Formula  Symmetry  Theory  Computed electronic band gap [eV]  experimental value
wurtz-stannite Ag₂CdSiS₄  -  DFT-HSE06  2.2  band gap = 2.56 eV (powder, diffuse reflectance)
Cs₄Br₃Cl  Cmmm  r2SCAN+rVV10  4.9  -
CsKRb2Na4Te4  I4mm  DFT-r2SCAN  2.5  -
SrLaAgGe  F-43m  DFT-HSE06  0.0  -
CsLiZrSe₃  P2₁/m  DFT-HSE06  1.8  -
SrPdGe  P2₁3  DFT-HSE06  0.0  -
Mo₂SiS₆  P-3m1  G0W0 with spin-orbit coupling  1.3  -
LiAgS  Fddd  DFT-r2SCAN  1.7  -